Compound  Symmetry  System  experiment  Theory  Remark  Result
Hf$_3$PO  Cmcm  -  -  PBEsol  -  lowest zone-center optical phonon frequency (negative if imaginary) 89.94 cm^-1
Zn-Cu compound Zn$_3$Cu  I4/mmm  -  -  r2SCAN  -  lowest zone-center optical phonon frequency (negative if imaginary) 139.8 cm^-1
PbGe$_8$Si$_3$  P3m1  shear strain of +2.25% between the [1$\bar{1}$00] and [11$\bar{2}$0] directions  -  SOGGA  -  lowest zone-center optical phonon frequency (negative if imaginary) 23.64 cm^-1
ordered Sn$_{0.4}$Si$_{0.4}$Ge$_{0.2}$  R3m  -  -  r2SCAN  -  lowest zone-center optical phonon frequency (negative if imaginary) 38.32 cm^-1
ScIn$_3$GaN$_5$ (scandium indium gallium nitride)  R3m  -  -  HSE06  -  lowest zone-center optical phonon frequency (negative if imaginary) 53.89 cm^-1
Mo-Ni-Al compound MoNiAl$_2$  Fm$\bar{3}$m  (001) in-plane biaxial strain of +2%  -  PBEsol  -  lowest zone-center optical phonon frequency (negative if imaginary) 168.8 cm^-1; phonon-limited basal-plane resistivity at room temperature 48.05 micro-ohm cm; phonon-induced electrical resistivity in the c direction at room temperature 57.87 micro-ohm cm; electron-phonon interaction constant lambda 1.444; 300 K electron mean free path 1.624 nm
VCrIr3Co3  P-6m2  -  -  r2SCAN  doubtful  lowest zone-center optical phonon frequency (negative if imaginary) 98.28 cm^-1
VAu3  Pm-3m  -  -  r2SCAN  -  lowest zone-center optical phonon frequency (negative if imaginary) 76.11 cm^-1
Y$_6$MoO$_{12}$ (yttrium molybdenum oxide)  R$\bar{3}$  shear strain of +3% between the [11$\bar{2}$0] and [1$\bar{1}$00] directions  -  r2SCAN  -  lowest zone-center optical phonon frequency (negative if imaginary) 107.8 cm^-1; mean high-frequency relative permittivity 4.458; mean long-wavelength refractive index 2.111
Ti3In5  Pmmm  -  -  MACE-MPA-0 (machine-learned potential)  -  lowest zone-center optical phonon frequency (negative if imaginary) 68.95 cm^-1
Ba-Rh-Sn compound BaRh$_2$Sn$_2$  I4/mmm  -  -  HSE06  -  lowest zone-center optical phonon frequency (negative if imaginary) 89.25 cm^-1
In4GaNSb4  R3m  -  -  PBEsol  -  lowest zone-center optical phonon frequency (negative if imaginary) 23.68 cm^-1
Ca2AuBi  Fm-3m  -2.25% biaxial strain in the (001) plane, other dimensions held  -  PET-OMat-S (machine-learned potential)  -  lowest zone-center optical phonon frequency (negative if imaginary) 45.44 cm^-1
BaMg2Bi2O8  R-3  -  -  PET-OMat-S+D3(BJ) (machine-learned potential)  -  lowest zone-center optical phonon frequency (negative if imaginary) 78.40 cm^-1
La-Li-Zn-Al compound LaLiZn$_2$Al  Imm2  -  -  PBEsol  -  lowest zone-center optical phonon frequency (negative if imaginary) 46.92 cm^-1
HgCd$_2$S$_2$Te  Imm2  -  -  r2SCAN  -  lowest zone-center optical phonon frequency (negative if imaginary) 27.48 cm^-1
In$_4$P$_3$Bi  Amm2  -  -  SOGGA  -  lowest zone-center optical phonon frequency (negative if imaginary) 13.60 cm^-1
Sc2AlIn  Fm-3m  -  -  PBEsol  -  lowest zone-center optical phonon frequency (negative if imaginary) 173.1 cm^-1
Sn$_6$STe$_5$  P$\bar{3}$m1  pressure: 1 GPa  -  PBEsol  -  lowest zone-center optical phonon frequency (negative if imaginary) 21.66 cm^-1
gamma-H$_4$NBr  -  -  -  PET-OMAD-S+D3(BJ) (machine-learned potential)  -  lowest zone-center optical phonon frequency (negative if imaginary) 67.37 cm^-1
cubic nitrogen dioxide  Im$\bar{3}$  -  -  HSE06+D3(BJ)  -  lowest zone-center optical phonon frequency (negative if imaginary) 43.49 cm^-1
HfSi (hafnium monosilicide)  Cmcm  -  -  HSE06  -  lowest zone-center optical phonon frequency (negative if imaginary) 117.3 cm^-1
MnRuRhGe (manganese ruthenium rhodium germanide)  F$\bar{4}$3m  -  -  MACE-MPA-0 (machine-learned potential)  -  lowest zone-center optical phonon frequency (negative if imaginary) 185.6 cm^-1
orthorhombic chromium monoboride  -  shear strain of +2.4% between the [100] and [010] directions  -  HSE06  -  lowest zone-center optical phonon frequency (negative if imaginary) 278.8 cm^-1
wakefieldite (yttrium orthovanadate)  -  -  thermal conductivity 9.5 W/(m K) (single crystal, along c, undoped, approximate literature average), thermal conductivity 8.9 W/(m K) (in the basal plane, 295 K, quasi-one-dimensional flash method)  r2SCAN  -  lowest zone-center optical phonon frequency (negative if imaginary) 92.89 cm^-1; average lattice thermal conductivity at room temperature 9.330 W/m·K; 300 K lattice thermal conductivity (LTC) transverse to the c axis 8.216 W/m·K; phonon thermal conductivity along the c-axis at room temperature 11.56 W/m·K; directionally averaged lattice thermal conductivity at room temperature without isotope scattering 9.341 W/m·K
Ni-In compound Ni$_3$In  Pm$\bar{3}$m  uniaxial strain ∥ [001]: +1.2%  -  PBEsol  -  lowest zone-center optical phonon frequency (negative if imaginary) 129.5 cm^-1
Al$_3$PSb$_2$  P3m1  uniaxial strain ∥ [0001]: -0.8%  -  r2SCAN  -  lowest zone-center optical phonon frequency (negative if imaginary) 38.75 cm^-1; average lattice thermal conductivity at room temperature 24.69 W/m·K; 300 K lattice thermal conductivity (LTC) transverse to the c axis 28.27 W/m·K; directionally averaged lattice thermal conductivity at room temperature without isotope scattering 25.15 W/m·K
ordered Zn$_{0.75}$Hg$_{0.25}$Sn$_2$  Pm$\bar{3}$m  -  -  LDA  -  lowest zone-center optical phonon frequency (negative if imaginary) 34.61 cm^-1
MoPt2Au  P4/mmm  on the lattice of MoPt2Cu  -  HSE12s  -  lowest zone-center optical phonon frequency (negative if imaginary) 103.5 cm^-1
HfNbSe$_4$ (hafnium niobium selenide)  P2/m  -  -  rVV10  -  lowest zone-center optical phonon frequency (negative if imaginary) 73.09 cm^-1
BaLaN$_4$ (barium lanthanum nitride)  C2  -  -  PET-OMAD-S (machine-learned potential)  -  lowest zone-center optical phonon frequency (negative if imaginary) 77.40 cm^-1
V$_2$WSi$_6$ (vanadium tungsten silicide)  C222  -  -  HSE06  -  lowest zone-center optical phonon frequency (negative if imaginary) 170.6 cm^-1